GGA-PBEsol run on alpha-AlF3, +1% biaxial strain in the (0001) plane finished: energy relative to the unstrained structure = 0.359 meV per atom
GGA-PBEsol run on frankdicksonite (BaF2) finished: computed energy gap = 6.83 eV [observed: band gap 10.5 eV]
r²SCAN run on monoclinic Na2TiO3 (P21/c) finished: volumetric mass density = 2.96 g/cc, ΔE vs. competing phases = 11 meV per atom, cohesive energy = 5.21 eV per atom [observed: Na2TiO3 (phase not stated): density 3.19 g/cm³]
r2SCAN+rVV10 run on orthorhombic Cs3SbSe4 (Cmc21) finished: formation enthalpy = -1.05 eV per atom
r²SCAN run on YCo2C2 (P63/mmc) finished: shear modulus = 111 GPa, elastic modulus = 284 GPa
GGA-PBE run on D019 Fe3Sn (P63/mmc) finished: volumetric mass density = 8.53 g/cc, ΔE vs. competing phases = 48 meV per atom, cohesive energy = 4.43 eV per atom, density of states at the Fermi level = 0.63 per eV per atom
PBE+D3(BJ) run on hexagonal GaS (P63mc), two-dimensional crystal, 3 layers finished: energy of cleavage = 0.30 J/m2
GGA-PBE run on tetragonal LiCuIn2Se4 (I-4), -1.2% biaxial strain in the (001) plane finished: lowest optical phonon frequency at Γ (imaginary shown as negative) = 57.65 cm⁻¹
LDA run on GeBi2SeTe3, two-dimensional crystal, two layers, parallel, Se over Bi (remark: doubtful: it includes the strain energy of another functional's geometry) finished: bilayer E_bind per unit area = 0.194 J/m2
isotropic Eliashberg theory in PBEsol run on Li2Ge (P-3m1) finished: superconducting T_c within the isotropic approximation to Eliashberg theory = 1.1 K
r2SCAN+rVV10 run on Ba2Fe2O5 (C2/c) finished: volumetric mass density = 6.05 g/cc, cohesive energy = 5.55 eV per atom
r²SCAN run on monoclinic WOBr3 (C2/m), no spin finished: volumetric mass density = 5.41 g/cc, cohesive energy = 4.06 eV per atom [observed: WOBr3 (phase not stated): density 5.87 g/cm³]
r2SCAN+rVV10 run on cubic CuS (F-43m) finished: volume = 17.0 A^3/atom [observed: CuS (P63/mmc): volume 17.04 Å³/atom (diffraction)]
rVV10 run on TiW7 (Im-3m) finished: volume = 16.3 A^3/atom
GGA-PBE run on K2Mn2FeS4 (C222) finished: volumetric mass density = 3.12 g/cc, ΔE vs. competing phases = 18 meV per atom, cohesive energy = 3.83 eV per atom
r2SCAN+U, with Eu²⁺ and U = 5 eV run on trigonal Eu2MgF6 (P-3) finished: lowest empty 4f level in r2SCAN+U = 15.2 eV, uppermost filled 4f level position calculated with r2SCAN + Hubbard U = 4.2 eV